{"compound": "SrZn₂GaSi", "space_group": "I4mm", "method": "DFT (r2SCAN)", "DOS within ~0.2 eV of EF [states/eV per atom]": 0.235, "ħω_p (directional average) [eV]": 4.898, "ωp (basal plane) [eV]": 5.423, "c-axis Drude plasma frequency [eV]": 3.626, "ρ × λ (directional average) [10⁻¹⁶ Ω m²]": 18.41, "in-plane ρ0 × λ (⊥ c) [10⁻¹⁶ Ω m²]": 15.51}
{"compound": "Sn₃Te", "space_group": "P4/mmm", "method": "rMS-RPBEl", "remark": "doubtful", "DOS within ~0.2 eV of EF [states/eV per atom]": 0.506, "Fermi-surface average of vF [10⁵ m/s]": 7.702}
{"compound": "Ta7V", "space_group": "Pmmm", "system": "-1.6% biaxial strain in the (100) plane", "method": "DFT (PBEsol)", "DOS within ~0.2 eV of EF [states/eV per atom]": 1.392, "strain energy per atom [meV/atom]": 6.890, "direction-averaged in-plane stress σip (positive for tension) [GPa]": -4.262}
{"compound": "PdCu₂Te₆", "space_group": "P-31m", "method": "DFT-LDA", "DOS within ~0.2 eV of EF [states/eV per atom]": 0.545}
{"compound": "SrZnSn3", "space_group": "I4mm", "method": "DFT (PBEsol)", "DOS within ~0.2 eV of EF [states/eV per atom]": 0.379, "ħω_p (directional average) [eV]": 6.092, "ωp (basal plane) [eV]": 7.234, "c-axis Drude plasma frequency [eV]": 2.587, "ρ × λ (directional average) [10⁻¹⁶ Ω m²]": 14.29, "in-plane ρ0 × λ (⊥ c) [10⁻¹⁶ Ω m²]": 10.39}
{"compound": "β-Cr2N", "space_group": "P-31m", "system": "+3% uniaxial strain along [1-100]", "method": "vdW-DF-cx", "DOS within ~0.2 eV of EF [states/eV per atom]": 0.996}
{"compound": "TbNiC₂", "space_group": "Amm2", "method": "PBEsol+U", "DOS within ~0.2 eV of EF [states/eV per atom]": 0.324, "Fermi-surface average of vF [10⁵ m/s]": 3.561, "spin polarisation near the Fermi level [%]": 12.09, "largest local spin magnetic moment μ_spin [μB]": 5.947}
{"compound": "TiIrAl₂", "space_group": "I-4m2", "system": "(100) surface, 9.7 Å thick layer", "method": "hybrid DFT (HSE06)", "DOS within ~0.2 eV of EF [states/eV per atom]": 0.438}
{"compound": "SrPtZn₂Si", "space_group": "I4mm", "method": "hybrid DFT (HSE06)", "DOS within ~0.2 eV of EF [states/eV per atom]": 0.258}
{"compound": "USn", "space_group": "R-3m", "system": "under uniaxial strain of +0.8% in the [0001] direction", "method": "hybrid DFT (HSE06)", "remark": "doubtful: it relaxed to a cell whose proportions differ from the given one's by over 8%", "DOS within ~0.2 eV of EF [states/eV per atom]": 0.578, "spin polarisation near the Fermi level [%]": 2.04, "largest local spin magnetic moment μ_spin [μB]": 2.049, "strain energy per atom [meV/atom]": 0.804, "uniaxial stress σ (positive in tension) [GPa]": 1.197}
{"compound": "orthorhombic TaNi₃", "system": "(001) biaxial strain, ε = -1%", "method": "WC", "DOS within ~0.2 eV of EF [states/eV per atom]": 0.607}
{"compound": "CoNi3Ge2Si2", "space_group": "Amm2", "method": "DFT (PBEsol)", "DOS within ~0.2 eV of EF [states/eV per atom]": 0.213}
{"compound": "Au₅Sn", "space_group": "R32", "system": "under uniaxial strain of +1.5% in the [0001] direction", "method": "TASK", "DOS within ~0.2 eV of EF [states/eV per atom]": 0.249}
{"compound": "PuIn₂", "space_group": "P6/mmm", "method": "hybrid DFT (HSE06)", "remark": "not the ground state; doubtful: it relaxed to a cell whose proportions differ from the given one's by over 8%", "DOS within ~0.2 eV of EF [states/eV per atom]": 0.637, "spin polarisation near the Fermi level [%]": 16.60, "largest local spin magnetic moment μ_spin [μB]": 5.362}
{"compound": "BaCa₂Au₂", "space_group": "Cmc2₁", "method": "DFT (r2SCAN)", "remark": "doubtful", "DOS within ~0.2 eV of EF [states/eV per atom]": 0.679}
{"compound": "hcp Al", "space_group": "P63/mmc", "system": "+1.2% shear strain between [1-100] and [0001]", "method": "r2SCAN-L", "DOS within ~0.2 eV of EF [states/eV per atom]": 0.406, "Fermi-surface average of vF [10⁵ m/s]": 14.44, "strain energy per atom [meV/atom]": 0.506, "shear stress component [GPa]": 0.546}
{"compound": "Ba3LiMg4", "space_group": "P4/mmm", "method": "HSE12s", "DOS within ~0.2 eV of EF [states/eV per atom]": 0.730}
{"compound": "NiRu2Ge2", "space_group": "P4/mbm", "system": "at 5 GPa", "method": "DFT (PBEsol)", "DOS within ~0.2 eV of EF [states/eV per atom]": 0.797}
{"compound": "L10 FePt", "system": "under uniaxial strain of +1% in the [100] direction", "method": "hybrid DFT (HSE06)", "DOS within ~0.2 eV of EF [states/eV per atom]": 0.420, "spin polarisation near the Fermi level [%]": -50.11, "largest local spin magnetic moment μ_spin [μB]": 3.504, "strain energy per atom [meV/atom]": 1.077, "uniaxial stress σ (positive in tension) [GPa]": 2.118, "experiment": "FePt (P4/mmm): ordered moment 2.8 μB (for Fe, by neutron diffraction, on a bulk sample)"}
{"compound": "HgZr2Mo", "space_group": "P4/mmm", "method": "revTPSS", "DOS within ~0.2 eV of EF [states/eV per atom]": 0.795, "Fermi-surface average of vF [10⁵ m/s]": 3.800}
{"compound": "SbP", "space_group": "C2/m", "system": "0.5 GPa", "method": "rSCAN", "DOS within ~0.2 eV of EF [states/eV per atom]": 0.208, "Fermi-surface average of vF [10⁵ m/s]": 10.54}
{"compound": "CuO", "space_group": "Cmce", "system": "+0.75% [010]/[100] shear strain", "method": "r2SCAN+rVV10", "DOS within ~0.2 eV of EF [states/eV per atom]": 0.647, "strain energy per atom [meV/atom]": 0.114, "shear stress component [GPa]": 0.135}
{"compound": "VNbN₂", "space_group": "Pmm2", "system": "with the lattice vectors of TaNbN₂", "method": "HSE12s", "DOS within ~0.2 eV of EF [states/eV per atom]": 0.055}
{"compound": "Sc6Sn2C", "space_group": "Fm-3m", "system": "on the lattice of Sc6Sn2O", "method": "MGGAC", "DOS within ~0.2 eV of EF [states/eV per atom]": 1.043}